Calculated properties

According to r2SCAN+U, FeScF6 (space group R-3) has an antiferromagnetic transition temperature of 5.7 K, a MFA critical temperature Tc of 7.1 K, a Curie-Weiss temperature θCW of -9.0 K, an energy span of the magnon dispersion of 0.84 meV and a max. magnon speed of 0.58 km s⁻¹.

According to r²SCAN, tetragonal CoZnMg6O8 (space group P4/mmm) has an antiferromagnetic transition temperature of 145 K, a MFA critical temperature Tc of 327 K, a Curie-Weiss temperature θCW of -315 K, an energy span of the magnon dispersion of 60 meV and a max. magnon speed of 27 km s⁻¹.

At the r2SCAN+U level, K4FeO4 (space group P-1) shows an antiferromagnetic transition temperature of 3.6 K, a MFA critical temperature Tc of 6.0 K, a Curie-Weiss temperature θCW of 0.98 K, an energy span of the magnon dispersion of 1.2 meV, a max. magnon speed of 0.38 km s⁻¹ and a velocity of the slowest spin waves of 0.08 km s⁻¹.

According to r²SCAN, monoclinic ZnMgAgF6 (space group C2/c) has an antiferromagnetic transition temperature of 10 K, a MFA critical temperature Tc of 16 K, a Curie-Weiss temperature θCW of -6.6 K, an energy span of the magnon dispersion of 11 meV, a max. magnon speed of 6.1 km s⁻¹ and a velocity of the slowest spin waves of 2.6 km s⁻¹.

At the r²SCAN level, CuMg2IrO6 (space group P21/c) shows an antiferromagnetic transition temperature of 211 K, a MFA critical temperature Tc of 304 K, a Curie-Weiss temperature θCW of -132 K, an energy span of the magnon dispersion of 274 meV, a max. magnon speed of 25 km s⁻¹ and a velocity of the slowest spin waves of 16 km s⁻¹.

At the r²SCAN level, Ag2NbV2S6 (space group P-1) shows an antiferromagnetic transition temperature of 207 K and a MFA critical temperature Tc of 469 K.

According to r²SCAN, monoclinic ZnCo2Y2 (space group C2/c) has an antiferromagnetic transition temperature of 172 K, a MFA critical temperature Tc of 456 K and a Curie-Weiss temperature θCW of 159 K.

According to r2SCAN+U+rVV10, tetragonal MnFr2Cl4 (space group I4/mmm) has an antiferromagnetic transition temperature of 38 K, a MFA critical temperature Tc of 93 K, a Curie-Weiss temperature θCW of -100 K, an energy span of the magnon dispersion of 9.6 meV and a max. magnon speed of 5.3 km s⁻¹.

At the r²SCAN level, CaRuF5 (space group C2/c) shows an antiferromagnetic transition temperature of 1.7 K, a MFA critical temperature Tc of 5.1 K and a Curie-Weiss temperature θCW of -4.6 K.

According to r2SCAN+rVV10, monoclinic bis(hydrazine)manganese(II) chloride (space group C2/m) has an antiferromagnetic transition temperature of 1.4 K, a MFA critical temperature Tc of 3.9 K, a Curie-Weiss temperature θCW of -6.9 K, an energy span of the magnon dispersion of 0.55 meV and a max. magnon speed of 0.50 km s⁻¹.

At the r²SCAN level, tetragonal NiVTi2 (space group P4/mmm) shows an antiferromagnetic transition temperature of 189 K, a MFA critical temperature Tc of 339 K, a Curie-Weiss temperature θCW of -327 K, an energy span of the magnon dispersion of 451 meV, a max. magnon speed of 62 km s⁻¹ and a velocity of the slowest spin waves of 50 km s⁻¹.

According to r²SCAN, tetragonal Co2O5P (space group I41/amd) has an antiferromagnetic transition temperature of 460 K, a MFA critical temperature Tc of 647 K, a Curie-Weiss temperature θCW of -234 K, an energy span of the magnon dispersion of 140 meV, a max. magnon speed of 34 km s⁻¹ and a velocity of the slowest spin waves of 23 km s⁻¹.

According to r²SCAN, ZnAlCrS4 (space group Imma) has an antiferromagnetic transition temperature of 51 K, a MFA critical temperature Tc of 93 K, a Curie-Weiss temperature θCW of 23 K, an energy span of the magnon dispersion of 32 meV, a max. magnon speed of 4.6 km s⁻¹ and a velocity of the slowest spin waves of 1.9 km s⁻¹.

According to r²SCAN, tetragonal In2VTi (space group P4/mmm) has an antiferromagnetic transition temperature of 1330 K, a MFA critical temperature Tc of 2060 K, a Curie-Weiss temperature θCW of -1860 K and an energy span of the magnon dispersion of 504 meV.

At the r²SCAN level, VCoAs (space group Pnma) shows an antiferromagnetic transition temperature of 597 K, a MFA critical temperature Tc of 857 K, a Curie-Weiss temperature θCW of -630 K and an energy span of the magnon dispersion of 298 meV.

When CoGeO3 (C2/c) is measured, the Néel temperature is 33.5 K (roughly, by magnetic susceptibility, on a single crystal) and the Curie-Weiss temperature is -14 K (monoclinic). According to r2SCAN+U, CoGeO3 (space group C2/c) has an antiferromagnetic transition temperature of 31 K, a MFA critical temperature Tc of 49 K, a Curie-Weiss temperature θCW of 18 K, an energy span of the magnon dispersion of 16 meV, a max. magnon speed of 1.9 km s⁻¹ and a velocity of the slowest spin waves of 0.67 km s⁻¹.

At the r²SCAN level, orthorhombic Cu4LaSr3O8 (space group Pmc21) shows an antiferromagnetic transition temperature of 284 K, a MFA critical temperature Tc of 429 K, a Curie-Weiss temperature θCW of -293 K, an energy span of the magnon dispersion of 714 meV, a max. magnon speed of 140 km s⁻¹ and a velocity of the slowest spin waves of 80 km s⁻¹.

According to r2SCAN+U, monoclinic BaFe2Se4O12 (space group P2/c) has an antiferromagnetic transition temperature of 22 K, a MFA critical temperature Tc of 38 K, a Curie-Weiss temperature θCW of -65 K, an energy span of the magnon dispersion of 5.0 meV, a max. magnon speed of 2.9 km s⁻¹ and a velocity of the slowest spin waves of 1.5 km s⁻¹.

At the r²SCAN level, CaGd2O4 (space group Cmcm) shows an antiferromagnetic transition temperature of 3.9 K, a MFA critical temperature Tc of 13 K, a Curie-Weiss temperature θCW of -9.9 K, an energy span of the magnon dispersion of 1.1 meV, a max. magnon speed of 0.30 km s⁻¹ and a velocity of the slowest spin waves of 0.10 km s⁻¹.

At the r²SCAN level, monoclinic HgAgBr4 (space group C2/m) shows an antiferromagnetic transition temperature of 47 K, a MFA critical temperature Tc of 85 K and an energy span of the magnon dispersion of 106 meV.

At the r2SCAN+U level, CaCo4O8 (space group C2/m) shows an antiferromagnetic transition temperature of 27 K, a MFA critical temperature Tc of 137 K, a Curie-Weiss temperature θCW of -72 K, an energy span of the magnon dispersion of 64 meV, a max. magnon speed of 12 km s⁻¹ and a velocity of the slowest spin waves of 6.1 km s⁻¹.

At the r²SCAN level, orthorhombic NiCoV (space group Cmcm) shows an antiferromagnetic transition temperature of 227 K, a MFA critical temperature Tc of 310 K, a Curie-Weiss temperature θCW of -132 K, an energy span of the magnon dispersion of 203 meV and a max. magnon speed of 45 km s⁻¹.

According to r2SCAN+rVV10, tetragonal OsRb2Cl6 (space group I4/mmm) has an antiferromagnetic transition temperature of 63 K, a MFA critical temperature Tc of 82 K, a Curie-Weiss temperature θCW of -82 K, an energy span of the magnon dispersion of 21 meV, a max. magnon speed of 15 km s⁻¹ and a velocity of the slowest spin waves of 11 km s⁻¹.

At the r2SCAN+U level, triclinic MgCrVP2O10H2 (space group P-1) shows an antiferromagnetic transition temperature of 10 K, a MFA critical temperature Tc of 21 K, a Curie-Weiss temperature θCW of 12 K, an energy span of the magnon dispersion of 8.5 meV, a max. magnon speed of 0.68 km s⁻¹ and a velocity of the slowest spin waves of 0.17 km s⁻¹.

Experiment gives CoSO4 (phase not stated) a Curie-Weiss temperature of -29.9 K. Experiment gives CoSO4 (β, CuSO4 type) a Néel temperature of 12 K. At the r2SCAN+U level, tetragonal cobalt sulfate (space group I-4) shows an antiferromagnetic transition temperature of 3.0 K, a MFA critical temperature Tc of 4.2 K, a Curie-Weiss temperature θCW of -6.6 K, an energy span of the magnon dispersion of 0.93 meV, a max. magnon speed of 0.51 km s⁻¹ and a velocity of the slowest spin waves of 0.26 km s⁻¹.

At the r2SCAN+U level, cubic MoInRb2F6 (space group Fm-3m) shows an antiferromagnetic transition temperature of 1.2 K, a MFA critical temperature Tc of 1.6 K, a Curie-Weiss temperature θCW of -2.7 K and an energy span of the magnon dispersion of 0.37 meV.

According to r2SCAN+rVV10, monoclinic ReK2Br2Cl4 (space group C2/m) has an antiferromagnetic transition temperature of 21 K, a MFA critical temperature Tc of 36 K, a Curie-Weiss temperature θCW of -83 K, an energy span of the magnon dispersion of 10 meV, a max. magnon speed of 7.8 km s⁻¹ and a velocity of the slowest spin waves of 1.3 km s⁻¹.

At the r²SCAN level, Cr2VS4 (space group C2/m) (remark: With all its spins parallel, the crystal lies 158 meV per spin above this order in r2SCAN, which is far more than in the model. So its spins don't follow the model, and none of these values can be relied on) shows an antiferromagnetic transition temperature of 189 K, a MFA critical temperature Tc of 511 K and an energy span of the magnon dispersion of 152 meV.

According to r2SCAN+U, monoclinic NiCa2AsO6 (space group P21/m) has an antiferromagnetic transition temperature of 122 K, a MFA critical temperature Tc of 251 K, a Curie-Weiss temperature θCW of 188 K, an energy span of the magnon dispersion of 238 meV, a max. magnon speed of 25 km s⁻¹ and a velocity of the slowest spin waves of 9.4 km s⁻¹.

At the r²SCAN level, tetragonal AlMnLa2O6 (space group P4/mmm) shows an antiferromagnetic transition temperature of 267 K, a MFA critical temperature Tc of 582 K and a Curie-Weiss temperature θCW of 580 K.

At the r²SCAN level, tetragonal AcAg2NaF8 (space group I422) shows an antiferromagnetic transition temperature of 7.2 K, a MFA critical temperature Tc of 9.2 K, a Curie-Weiss temperature θCW of -5.5 K, an energy span of the magnon dispersion of 6.8 meV, a max. magnon speed of 3.2 km s⁻¹ and a velocity of the slowest spin waves of 1.7 km s⁻¹.